Simulation summary

Ga2CrV2 (C2/m) by r2SCAN -> principal EFG component V_zz at the Cr site 2.20 ×10²¹ V/m², η_Q(Cr) 0.67, magnitude of the Cr quadrupole coupling constant 7.98 MHz, highest NQR transition frequency for Cr 4.28 MHz
bismuth tantalate (Pnna) by revTPSS -> cell parameter a 5.671 Å, unit-cell edge length b 11.785 Å, unit-cell edge length c 4.992 Å [lab value: a = 5.638, b = 11.773, c = 4.961 Å (diffraction, on the paper's own axes)]